Simulation summary

Q: What does AM05 give for HfNi3 (space group Pmmn, no. 59)?
A: The energy of formation is -0.5 eV/atom.
Experimentally, HfNi3 (P63/mmc) has a formation enthalpy of -200 kJ/mol.